Calculated properties

triclinic Ti-Ir-Al compound Ti2IrAl2 in No. 2 | DFT (r2SCAN) | atomic volume: 15.3 Å3/atom
hexagonal Sr-Bi compound Sr5Bi3 in No. 193 | r²SCAN+rVV10 | percentage lattice strain Δa/a at 1% volume dilatation: 0.22 | linear strain along c (%) per 1% increase in volume: 0.56
tetragonal strontium cobalt oxide (Sr2Co2O5) in No. 123 | r²SCAN+U | net magnetic moment μ: 0.00 μB per atom
rhombohedral MgInAsSe in No. 160 | DFT (PBEsol) | formation enthalpy: -0.65 eV per atom
tetragonal Sr-Bi compound Sr2Bi in No. 139 | HSE06 + SOC | ratio of a-axis electrical conductivity to relaxation time at 300 K without doping: 10 ×10¹⁸ per Ω m s | ratio of a-axis electrical conductivity to relaxation time at 600 K without doping: 17 ×10¹⁸ per Ω m s | ratio of a-axis electrical conductivity to relaxation time at 900 K without doping: 22 ×10¹⁸ per Ω m s | intrinsic electrical conductivity in the c direction divided by the relaxation time at 300 K: 1.4 ×10¹⁸ per Ω m s | intrinsic electrical conductivity in the c direction divided by the relaxation time at 600 K: 1.8 ×10¹⁸ per Ω m s | intrinsic electrical conductivity in the c direction divided by the relaxation time at 900 K: 2.2 ×10¹⁸ per Ω m s
orthorhombic Sr3H5Br in No. 63 | DFT (r2SCAN) | atomic volume: 17.3 Å3/atom
Tl3TaS4 in I-43m, holes | HSE06 + SOC | Seebeck coefficient S at T = 900 K and doping concentration 1e+18 cm⁻³: 798 μV/K | Seebeck coefficient S at T = 900 K and doping concentration 1e+19 cm⁻³: 600 μV/K | Seebeck coefficient S at T = 900 K and doping concentration 1e+20 cm⁻³: 402 μV/K | Seebeck coefficient S at T = 900 K and doping concentration 1e+21 cm⁻³: 206 μV/K
tetragonal B3N2P in No. 119, under uniaxial strain of +3% in the [100] direction | PET-OMat-S (machine-learned potential) | lowest zone-centre optic mode frequency (negative when imaginary): 313.5 cm⁻¹ | κ_l,avg (300 K): 112.3 W/(m K) | lattice thermal conductivity perpendicular to the c axis at 300 K: 129.2 W/(m K) | c-axis phonon thermal conductivity κ_ph at T = 300 K: 78.30 W/(m K) | mean phonon thermal conductivity κ_ph at 300 K, excluding phonon-isotope scattering: 121.1 W/(m K)
rock-salt VC in Fm-3m | DFT (r2SCAN) | crystallographic density D_x: 5.87 g/cm3 | cohesive energy E_c: 6.68 eV per atom | total density of states (TDOS) at E_F: 0.537 per eV per atom; vs experiment: density 5.77 g/cm³ (face-centred cubic), cohesive energy 338 kcal/mol, or 7.33 eV per atom
wurtzite GaN in P63mc, S on N's site next to a vacancy of Ga | hybrid DFT (HSE06) (remark: S_N–v_Ga can rearrange into a lower defect) | E_b (S(N)^{+} + Vac(Ga)^{0} → (S(N)-Vac(Ga))^{+}, isolated defects minus complex): 1.99 eV | E_b (S(N)^{+} + Vac(Ga)^{-} → (S(N)-Vac(Ga))^{0}, isolated defects minus complex): 2.29 eV | E_b (S(N)^{+} + Vac(Ga)^{2-} → (S(N)-Vac(Ga))^{-}, isolated defects minus complex): 2.61 eV | E_b (S(N)^{+} + Vac(Ga)^{3-} → (S(N)-Vac(Ga))^{2-}, isolated defects minus complex): 2.94 eV
monoclinic MgNiGe2O6 in No. 15, at 600 kelvin | r²SCAN+U | frequency at 50% cumulative lattice thermal conductivity for 100 nm grains: 75 cm⁻¹ | frequency at 90% cumulative lattice thermal conductivity for 100 nm grains: 229 cm⁻¹
KHCO3 in P21/c, electrons | HSE06 + SOC | maximum S²σ/τ at 300 K: 4.3 ×10¹⁰ W/(m K² s) | maximum S²σ/τ at 600 K: 9.9 ×10¹⁰ W/(m K² s) | maximum S²σ/τ at 900 K: 15 ×10¹⁰ W/(m K² s)
MgZn3Se4 in P-43m, Mg migration by the interstitial mechanism, charge: 2, path: the easiest | r²SCAN on a learned potential's paths | migration barrier: 0.80 eV
rhombohedral Sc-Co-Au-Ga compound Sc4CoAu2Ga in No. 166 | DFT (PBEsol) | C33: 193.3 GPa | C44: 34.09 GPa | polycrystalline Poisson's ratio ν (Hill average): 0.349 | polycrystalline longitudinal sound velocity: 4.439 km s⁻¹ | aggregate shear-wave velocity V_S: 2.137 km s⁻¹ | Debye temperature from elastic wave velocities: 274.2 K
hexagonal ordered W0.75Mo0.25Se2 in No. 187 | r²SCAN+rVV10 | specific heat capacity at 300 K: 0.217 kJ/(kg K)
Sc5Pd4Si6 in Immm | DFT (r2SCAN) | scandium 3d density of states at the Fermi energy per eV per scandium atom: 0.53 | palladium 4d density of states at the Fermi energy per eV per palladium atom: 0.12 | silicon 3p density of states at the Fermi energy per eV per silicon atom: 0.15
orthorhombic ordered CoZnSn0.5Ge0.5 in No. 38, (1+1) SL | DFT (PBEsol) | calculated band gap E_g: 0.00 eV
NiFeV4O12 in C2 | r²SCAN+U and HSE06 | high-frequency dielectric constant ε_∞: 4.20 | lattice contribution to the permittivity ε_latt: 4.62 | refractive index (RI): 2.05 | optical birefringence: 0.056 | normal-incidence reflectivity from ε_∞: 0.118 | electronic polarisability: 29.6 Å³ per formula unit
Sc6Ir3NiPd2 in Cmmm | DFT (LDA) (remark: doubtful: it includes the strain energy of another functional's geometry) | formation enthalpy: -0.90 eV per atom
4H-SiC, (O(i) + B(C)) complex | hybrid DFT (HSE06) (remark: shallow levels aren't counted) | highest stable q: 2 e | minimum stable defect charge q: -1 e
cubic copper gallium chromium telluride (CuGaCr4Te8) in No. 216 | r²SCAN+rVV10 | occupied Cr 3d band centre relative to E_F: -2.46 eV | 5s-projected electron count per Te site in the occupied bands: 1.7 | occupied Te 5s band centre relative to E_F: -11.56 eV | 5p-projected electron count per Te site in the occupied bands: 4.5 | occupied Te 5p band centre relative to E_F: -3.14 eV
clinopyroxene MgGeO3 | hybrid DFT (HSE06) | calculated direct gap E_g^dir: 4.73 eV | calculated SOC-corrected band gap: 4.59 eV; vs experiment: MgGeO3 (Pbca): optical gap 5.68 eV (polycrystal, 295 K, diffuse reflectance)
hexagonal Co-In-Sn compound Co3InSn2 in No. 191, 119Sn Mössbauer effect | DFT (r2SCAN) | tin isomer shift referenced to SnO2 or CaSnO3: 1.68 mm/s | nuclear quadrupole splitting of Sn: 1.72 mm/s | V_zz(Sn): -20.6 ×10²¹ V/m² | η_Q(Sn): 0.17
CaCu5-type ThFe5 | DFT (r2SCAN) | crystallographic density D_x: 9.27 g/cm3 | signed distance to the hull of all other phases (positive above): 17 meV/atom | cohesive energy E_c: 4.86 eV per atom | total density of states (TDOS) at E_F: 0.70 per eV per atom